At the HSE06+D3(BJ) level, the (001) tetragonal MgF₂ surface (13.7 Å thick layer) shows a surface electron affinity of 1.48 eV. Experimentally, FePt3 (Pm-3m) has a volume of 14.42 Å³/atom (diffraction). At the r²SCAN level, FePt₃ (I4/mmm, no. 139) shows a volume of 14.7 Å³ per atom. At the a calculation of effective masses (r²SCAN on HSE06's structure, without spin-orbit coupling) level, TlAgSe (Pnma) shows a mean hole mass of 0.64 mₑ, a density-of-states mass of the electrons of 0.47 mₑ, an electron mass in the lightest direction of 0.16 mₑ, an electron mass in the heaviest direction of 0.44 mₑ, an electrons' distance to the next band at their edge of 0.75 eV and a density-of-states mass of the holes of 1.55 mₑ. According to r²SCAN, Cs₂Sr₂W₃O₁₂ (C2, no. 5) (remark: without LO-TO splitting) has a highest zone-center phonon frequency of 947 cm⁻¹. Experiment gives RbTcO4 (I41/a) a volume of 18.70 Å³/atom (diffraction). According to r²SCAN, scheelite-type RbTcO4 (I41/a) has a volume of 18.7 Å³ per atom. At the GGA-PBE level, BaCaGe (P63/mmc) shows a formation energy of -0.49 eV per atom. According to r²SCAN, Ni₂Si₃ (P3̄m1, no. 164) has a formation energy of -0.20 eV per atom. According to r²SCAN, LaCuO₂ (P6₃/mmc, no. 194) has a density of 5.38 g/cm³, an energy above competing phases of 19 meV/atom and a cohesive energy of 5.87 eV/atom. Measurements on TlSbS2 (P-1) find a band gap of 1.56 eV (300 K, indirect, reflectivity). At the HSE06 level, TlSbS2 (C2/c) shows a theoretical band gap of 1.90 eV. At the r²SCAN level, the (110) Ba₂S₃ surface (I4₁md, no. 109) (8.3 Å thick layer) shows a surface electron affinity of 2.12 eV. At the GFN1-xTB (tight binding) level, wurtzite GeC (P6₃mc, no. 186) (3 GPa) shows a volume of 12.2 Å³ per atom. At the mBJ level, ordered K₀.₅Na₀.₅InPo₂ (P4/mcc, no. 124) shows a theoretical excess of the least direct gap over the band gap in mBJ of 0.02 eV. According to r²SCAN+U, CuCo₃O₆ (R32, no. 155) has a formation energy of -1.04 eV per atom. At the r²SCAN level, CaCuGe₂O₆ (C2/c, no. 15) shows a largest atomic moment of 0.71 μB, a magnetisation of 0.00 T and a lead of parallel spins over the best other order of -4 meV per magnetic atom. According to PBE+D3, an atomically thin sheet of In₂S₃ (bilayer, 180° twist, S on top of S) has a binding energy of the two layers of 0.195 J/m². At the GGA-PBE level, Ta₃Ni₂RuSi₃ (Amm2, no. 38) shows a net magnetic moment of 0.00 μB per atom.